DFT results

In experiments on InNbO4 (P2/c), a = 4.836, b = 5.771, c = 5.144 Å (powder X-ray diffraction, on the paper's own axes). According to HSE06, indium niobate (P2/c, no. 13) (biaxially strained by -2% in the (001) plane) has a lattice constant a of 4.750 Å, a lattice constant b of 5.674 Å, a lattice constant c of 5.239 Å, a density of 6.393 g/cm³, a mean distance to the nearest neighbour of 1.940 Å and a shortest distance from O to its first shell of neighbours of 1.863 Å.
According to r2SCAN+rVV10, Ge2La5P2 (Cmce, no. 64) has a colour CIELAB (L*) of 68, a colour CIELAB (a*) of 2, a colour CIELAB (b*) of -2 and a colour CIELAB (C*) of 3.